* LaNiCu11 (C2/m, monoclinic): r2SCAN plasma energy ħω_p 4.10 eV, rms Fermi velocity ⟨v_F²⟩^(1/2) 4.84 ×10⁵ m/s, ρ0 × λ 15.4 ×10⁻¹⁶ Ω m², min. plasma freq. 3.35 eV, largest intraband plasma frequency 4.44 eV, best-axis ρλ 13.5 ×10⁻¹⁶ Ω m²
* Sm2CdGe2 (P4/mbm, tetragonal): r2SCAN plasma energy ħω_p 2.79 eV, rms Fermi velocity ⟨v_F²⟩^(1/2) 4.68 ×10⁵ m/s, ρ0 × λ 31.5 ×10⁻¹⁶ Ω m², min. plasma freq. 2.49 eV, largest intraband plasma frequency 3.31 eV, best-axis ρλ 20.9 ×10⁻¹⁶ Ω m²
* Ti3Pd5 (Ibam, orthorhombic): r2SCAN plasma energy ħω_p 2.56 eV, rms Fermi velocity ⟨v_F²⟩^(1/2) 2.39 ×10⁵ m/s, ρ0 × λ 19.6 ×10⁻¹⁶ Ω m², min. plasma freq. 2.30 eV, largest intraband plasma frequency 2.99 eV, best-axis ρλ 14.1 ×10⁻¹⁶ Ω m²
* Th2RuIr3Si4 (P-4m2, tetragonal): r2SCAN plasma energy ħω_p 3.52 eV, rms Fermi velocity ⟨v_F²⟩^(1/2) 4.49 ×10⁵ m/s, ρ0 × λ 18.6 ×10⁻¹⁶ Ω m², min. plasma freq. 1.42 eV, largest intraband plasma frequency 4.19 eV, best-axis ρλ 13.3 ×10⁻¹⁶ Ω m²
* La6Rh3Cu (P21/m, monoclinic): r2SCAN plasma energy ħω_p 1.65 eV, rms Fermi velocity ⟨v_F²⟩^(1/2) 2.38 ×10⁵ m/s, ρ0 × λ 47.0 ×10⁻¹⁶ Ω m², min. plasma freq. 1.54 eV, largest intraband plasma frequency 1.82 eV, best-axis ρλ 41.9 ×10⁻¹⁶ Ω m²
* Ba5P5I3 (C2/m, monoclinic): r²SCAN+rVV10 plasma energy ħω_p 1.27 eV, rms Fermi velocity ⟨v_F²⟩^(1/2) 3.94 ×10⁵ m/s, ρ0 × λ 123 ×10⁻¹⁶ Ω m², min. plasma freq. 0.06 eV, largest intraband plasma frequency 2.08 eV, best-axis ρλ 45.4 ×10⁻¹⁶ Ω m²
* Ca4Rh (Pm-3m, cubic): r2SCAN plasma energy ħω_p 3.71 eV, rms Fermi velocity ⟨v_F²⟩^(1/2) 4.98 ×10⁵ m/s, ρ0 × λ 19.0 ×10⁻¹⁶ Ω m²
* C40 NbSi2: r2SCAN plasma energy ħω_p 3.44 eV, rms Fermi velocity ⟨v_F²⟩^(1/2) 4.46 ×10⁵ m/s, ρ0 × λ 20.2 ×10⁻¹⁶ Ω m², min. plasma freq. 3.10 eV, largest intraband plasma frequency 4.02 eV, best-axis ρλ 19.9 ×10⁻¹⁶ Ω m² [measured: plasma energy = 2.3 eV (Drude fit to optical constants)]
* Au5Al4 (Immm): r2SCAN plasma energy ħω_p 5.58 eV, rms Fermi velocity ⟨v_F²⟩^(1/2) 9.48 ×10⁵ m/s, ρ0 × λ 15.7 ×10⁻¹⁶ Ω m², min. plasma freq. 4.41 eV, largest intraband plasma frequency 6.73 eV, best-axis ρλ 11.3 ×10⁻¹⁶ Ω m²
* Y2RhAgGa4 (Amm2): r2SCAN plasma energy ħω_p 3.87 eV, rms Fermi velocity ⟨v_F²⟩^(1/2) 5.22 ×10⁵ m/s, ρ0 × λ 17.8 ×10⁻¹⁶ Ω m², min. plasma freq. 3.41 eV, largest intraband plasma frequency 4.46 eV, best-axis ρλ 13.5 ×10⁻¹⁶ Ω m²
* Y4Mg5Sn6 (Cmc21, orthorhombic): r2SCAN plasma energy ħω_p 1.02 eV, rms Fermi velocity ⟨v_F²⟩^(1/2) 3.30 ×10⁵ m/s, ρ0 × λ 169 ×10⁻¹⁶ Ω m², min. plasma freq. 0.78 eV, largest intraband plasma frequency 1.16 eV, best-axis ρλ 135 ×10⁻¹⁶ Ω m²
* Ta2Nb3Au (P4/mmm, tetragonal): r2SCAN plasma energy ħω_p 5.02 eV, rms Fermi velocity ⟨v_F²⟩^(1/2) 4.29 ×10⁵ m/s, ρ0 × λ 9.14 ×10⁻¹⁶ Ω m², min. plasma freq. 3.83 eV, largest intraband plasma frequency 5.51 eV, best-axis ρλ 7.63 ×10⁻¹⁶ Ω m²
* Mg5CuZn4 (P4/mmm, tetragonal): r2SCAN plasma energy ħω_p 7.93 eV, rms Fermi velocity ⟨v_F²⟩^(1/2) 11.9 ×10⁵ m/s, ρ0 × λ 9.71 ×10⁻¹⁶ Ω m², min. plasma freq. 7.76 eV, largest intraband plasma frequency 8.01 eV, best-axis ρλ 9.47 ×10⁻¹⁶ Ω m²
* La2NiPt3Ga4 (P-4m2, tetragonal): r2SCAN plasma energy ħω_p 4.12 eV, rms Fermi velocity ⟨v_F²⟩^(1/2) 4.26 ×10⁵ m/s, ρ0 × λ 13.2 ×10⁻¹⁶ Ω m², min. plasma freq. 2.34 eV, largest intraband plasma frequency 4.77 eV, best-axis ρλ 9.93 ×10⁻¹⁶ Ω m²
* LaSi10 (P63/mmc, hexagonal): r2SCAN plasma energy ħω_p 5.06 eV, rms Fermi velocity ⟨v_F²⟩^(1/2) 7.31 ×10⁵ m/s, ρ0 × λ 14.9 ×10⁻¹⁶ Ω m², min. plasma freq. 3.89 eV, largest intraband plasma frequency 6.83 eV, best-axis ρλ 8.86 ×10⁻¹⁶ Ω m²
* Sr2Zn2Al (C2/m): r2SCAN plasma energy ħω_p 3.18 eV, rms Fermi velocity ⟨v_F²⟩^(1/2) 4.37 ×10⁵ m/s, ρ0 × λ 22.5 ×10⁻¹⁶ Ω m², min. plasma freq. 2.12 eV, largest intraband plasma frequency 3.98 eV, best-axis ρλ 14.7 ×10⁻¹⁶ Ω m²
* Ca2InSbAs (P21/m): r²SCAN+rVV10 plasma energy ħω_p 4.10 eV, rms Fermi velocity ⟨v_F²⟩^(1/2) 10.6 ×10⁵ m/s, ρ0 × λ 32.4 ×10⁻¹⁶ Ω m², min. plasma freq. 0.66 eV, largest intraband plasma frequency 5.19 eV, best-axis ρλ 20.3 ×10⁻¹⁶ Ω m²
* Y2Pt7Al12 (P-6): r2SCAN plasma energy ħω_p 3.43 eV, rms Fermi velocity ⟨v_F²⟩^(1/2) 6.21 ×10⁵ m/s, ρ0 × λ 27.1 ×10⁻¹⁶ Ω m², min. plasma freq. 2.04 eV, largest intraband plasma frequency 5.20 eV, best-axis ρλ 12.4 ×10⁻¹⁶ Ω m²
* Fe7Sn8 (P2/m, monoclinic): r2SCAN plasma energy ħω_p 4.10 eV, rms Fermi velocity ⟨v_F²⟩^(1/2) 5.40 ×10⁵ m/s, ρ0 × λ 18.7 ×10⁻¹⁶ Ω m², min. plasma freq. 3.19 eV, largest intraband plasma frequency 4.84 eV, best-axis ρλ 13.5 ×10⁻¹⁶ Ω m²
* MnNi5Se (P4/mmm, tetragonal): r2SCAN plasma energy ħω_p 2.22 eV, rms Fermi velocity ⟨v_F²⟩^(1/2) 2.34 ×10⁵ m/s, ρ0 × λ 27.0 ×10⁻¹⁶ Ω m², min. plasma freq. 1.63 eV, largest intraband plasma frequency 2.46 eV, best-axis ρλ 21.1 ×10⁻¹⁶ Ω m²
* ZrNi4Au (F-43m): r2SCAN plasma energy ħω_p 3.32 eV, rms Fermi velocity ⟨v_F²⟩^(1/2) 3.52 ×10⁵ m/s, ρ0 × λ 16.6 ×10⁻¹⁶ Ω m², transport spin polarisation -37 %
* BaIr2Sn2 (I4/mmm): r2SCAN plasma energy ħω_p 3.46 eV, rms Fermi velocity ⟨v_F²⟩^(1/2) 6.51 ×10⁵ m/s, ρ0 × λ 28.5 ×10⁻¹⁶ Ω m², min. plasma freq. 2.80 eV, largest intraband plasma frequency 4.49 eV, best-axis ρλ 20.2 ×10⁻¹⁶ Ω m²
* HfMnRuRh (F-43m, cubic): r2SCAN plasma energy ħω_p 2.84 eV, rms Fermi velocity ⟨v_F²⟩^(1/2) 2.98 ×10⁵ m/s, ρ0 × λ 20.6 ×10⁻¹⁶ Ω m²
* BaLa2MgRu (P4/mmm): r2SCAN plasma energy ħω_p 3.12 eV, rms Fermi velocity ⟨v_F²⟩^(1/2) 4.18 ×10⁵ m/s, ρ0 × λ 22.2 ×10⁻¹⁶ Ω m², min. plasma freq. 2.76 eV, largest intraband plasma frequency 3.74 eV, best-axis ρλ 15.7 ×10⁻¹⁶ Ω m²
* BaAg2Au9 (R-3m, rhombohedral): r2SCAN plasma energy ħω_p 4.95 eV, rms Fermi velocity ⟨v_F²⟩^(1/2) 8.64 ×10⁵ m/s, ρ0 × λ 18.1 ×10⁻¹⁶ Ω m², min. plasma freq. 4.66 eV, largest intraband plasma frequency 5.48 eV, best-axis ρλ 14.8 ×10⁻¹⁶ Ω m²
* Ti4Ni3Pd (R-3m, rhombohedral): r2SCAN plasma energy ħω_p 3.42 eV, rms Fermi velocity ⟨v_F²⟩^(1/2) 2.42 ×10⁵ m/s, ρ0 × λ 11.7 ×10⁻¹⁶ Ω m², min. plasma freq. 3.41 eV, largest intraband plasma frequency 3.44 eV, best-axis ρλ 11.6 ×10⁻¹⁶ Ω m²
* VGaAl (Cmmm, orthorhombic): r2SCAN plasma energy ħω_p 3.34 eV, rms Fermi velocity ⟨v_F²⟩^(1/2) 4.56 ×10⁵ m/s, ρ0 × λ 21.7 ×10⁻¹⁶ Ω m², min. plasma freq. 1.48 eV, largest intraband plasma frequency 4.69 eV, best-axis ρλ 11.8 ×10⁻¹⁶ Ω m²
* LiZn13 (Fm-3c, cubic): r2SCAN plasma energy ħω_p 3.93 eV, rms Fermi velocity ⟨v_F²⟩^(1/2) 9.58 ×10⁵ m/s, ρ0 × λ 31.0 ×10⁻¹⁶ Ω m²
* YbPdAuSi2 (I-4m2, tetragonal): r2SCAN plasma energy ħω_p 4.90 eV, rms Fermi velocity ⟨v_F²⟩^(1/2) 5.27 ×10⁵ m/s, ρ0 × λ 11.3 ×10⁻¹⁶ Ω m², min. plasma freq. 4.65 eV, largest intraband plasma frequency 5.35 eV, best-axis ρλ 8.66 ×10⁻¹⁶ Ω m²
* Ti2Mn2Ir2AlSi (P-4m2, tetragonal): r2SCAN plasma energy ħω_p 0.56 eV, rms Fermi velocity ⟨v_F²⟩^(1/2) 1.68 ×10⁵ m/s, ρ0 × λ 316 ×10⁻¹⁶ Ω m², min. plasma freq. 0.50 eV, largest intraband plasma frequency 0.58 eV, best-axis ρλ 277 ×10⁻¹⁶ Ω m²
* Pt2Cu3Zn4 (C2/m, monoclinic): r2SCAN plasma energy ħω_p 6.84 eV, rms Fermi velocity ⟨v_F²⟩^(1/2) 9.75 ×10⁵ m/s, ρ0 × λ 10.8 ×10⁻¹⁶ Ω m², min. plasma freq. 5.74 eV, largest intraband plasma frequency 7.75 eV, best-axis ρλ 8.68 ×10⁻¹⁶ Ω m²
* CrNiRhPt (Pmmm): r2SCAN plasma energy ħω_p 5.61 eV, rms Fermi velocity ⟨v_F²⟩^(1/2) 3.88 ×10⁵ m/s, ρ0 × λ 6.85 ×10⁻¹⁶ Ω m², min. plasma freq. 5.20 eV, largest intraband plasma frequency 5.84 eV, best-axis ρλ 6.55 ×10⁻¹⁶ Ω m²